First-principles data

monoclinic TlGaF4 in C2/c
functional: r2SCAN shifted to the HSE06 gap
refractive index n (λ → ∞): 1.72
clamped-ion dielectric permittivity ε(∞): 2.95
589 nm refractive index: 1.75
Δn(λ → ∞): 0.044
Δn at 589 nm: 0.053
Abbe number: 35

CdMg2Zn2S2Te3 in Cm
functional: DFT-HSE06
theoretical band-gap energy: 2.11 eV

rhombohedral In3Se4 in R-3m
functional: r2SCAN+rVV10
imaginary part of the interband dielectric function at 0.5 eV: 0.00
imaginary part of the interband dielectric function at 0.75 eV: 0.14
imaginary part of the interband dielectric function at 1 eV: 3.7
imaginary part of the interband dielectric function at 1.25 eV: 16
imaginary part of the interband dielectric function at 1.5 eV: 6.0
imaginary part of the interband dielectric function at 2 eV: 2.5

rhombohedral GaSbPo2 in R-3m, (11-23) facet
functional: r2SCAN+D4
workfunction: 4.12 eV

sillenite-type Bi12GeO20, V_Ge center, in the growth limit that most favours this defect
functional: r2SCAN with HSE06 band edges
formation energy ΔEf with the Fermi level at the center of the bandgap: 1.74 eV

monoclinic Bi4Ni2O9 in P21/c
functional: DFT-r2SCAN
maximum atomic magnetic moment μ_max: 1.57 μ_B
volume magnetization μ0M: 0.00 T
energy advantage of parallel spin alignment over the best alternative arrangement: -59 meV per magnetic atom

monoclinic V9Fe3Ga4 in Pm
functional: DFT-r2SCAN
atomic volume: 13.0 Å³/atom

tetragonal La2Sc2BiSb in I4mm
functional: DFT-r2SCAN
unit-cell parameter a: 4.574 Å
c-axis lattice parameter: 16.91 Å
ρ: 6.554 g/cc
mean NN distance: 3.166 Å
minimum interatomic distance: 3.053 Å

monoclinic Mg2Cu3Ga2 in C2/m
functional: DFT-r2SCAN
ρλ along the worst axis: 21.3 ×10⁻¹⁶ Ω m²

monoclinic Cs3Co2F9 in C2/c
functional: r2SCAN+U
rms vibrational amplitude of F in the a direction at 298 K: 0.152 Å
√⟨u_b²⟩ of F at 298 K: 0.146 Å
square root of the c-axis mean-square displacement (MSD) of F at 298 K: 0.150 Å

orthorhombic Sr3CrP3 in Cmce
functional: r2SCAN+rVV10
volume magnetization μ0M: 0.19 T

tetragonal Zr2Pd2AlBi in I-42d, p-type transport
functional: HSE06 + spin-orbit coupling
thermopower at 900 K for a doping level of 1e+18 cm⁻³: -187 uV/K
thermopower at 900 K for a doping level of 1e+19 cm⁻³: 253 uV/K
thermopower at 900 K for a doping level of 1e+20 cm⁻³: 372 uV/K
thermopower at 900 K for a doping level of 1e+21 cm⁻³: 186 uV/K

tetragonal La4ThSb5 in I4/m
functional: DFT-r2SCAN
enthalpy of formation: -1.47 eV/atom

orthorhombic KCe2CuS4 in Cmcm
functional: DFT-r2SCAN
maximum spin moment within an atomic sphere: 1.00 μ_B
energy change from the most favourable altermagnetic order to the most favourable competing order: -0.4 meV per magnetic atom

perovskite-type ScRh3B
functional: DFT-r2SCAN
bulk modulus: 214 GPa

InAsSe3 in Cmc21, Se on As's site
functional: r2SCAN+rVV10 with HSE06 band edges
remark: further charges may be stable
E(-1/+1) - E_VBM: 0.63 eV
E_CBM - E(-1/+1): 0.60 eV

tetragonal Mg2SnSiN4 in I-42m, T = 300 K
functional: DFT-r2SCAN
phonon frequency at which cumulative κ_lat reaches 50% of the total: 82 cm-1
phonon frequency at which cumulative κ_lat reaches 90% of the total: 265 cm-1

Ru(HF2)F3 in C2/c
functional: r2SCAN+rVV10
energy above hull (E_hull): 17 meV per atom
cohesive energy per atom: 3.78 eV/atom
ρ: 3.99 g/cc

hexagonal V2W3N5 in P-6m2
functional: DFT-PBEsol
stiffness matrix element C33: 838.4 GPa
stiffness matrix element C44: 194.4 GPa
ν_VRH: 0.242
longitudinal sound velocity vl (polycrystalline): 7.395 km s⁻¹
aggregate shear-wave velocity VS: 4.312 km s⁻¹
Debye temperature (elastic): 674.2 K

monoclinic Bi2MoO6 in C2
functional: r2SCAN+D4
atomic volume: 14.9 Å³/atom
expt.: Bi2MoO6 (Pca21): volume 13.64 Å³/atom (diffraction)

rhombohedral ordered ZnS0.375Se0.625 in R3m
functional: DFT-r2SCAN
lowest zone-center optical phonon frequency (negative if imaginary): 27.95 cm-1
mean phonon thermal conductivity κph at a temperature of 300 K: 13.22 W/m·K
κL perpendicular to c at 300 K: 14.10 W/m·K
κph ∥ c at 300 K: 11.46 W/m·K
mean phonon thermal conductivity κph at 300 K, excluding phonon-isotope scattering: 13.74 W/m·K

MnNb2N3 in Cmcm
functional: DFT-r2SCAN
atomic volume: 10.6 Å³/atom

monoclinic B4C(010) covered by tetragonal CsAgO(101)
functional: r2SCAN+rVV10 with HSE06 band edges
VBO (CsAgO − B4C): -0.47 eV
CBO (CsAgO − B4C): -1.52 eV

monoclinic Ti8O2N3 in C2/m
functional: DFT-r2SCAN
electronic DOS at the Fermi energy: 0.57 per eV per atom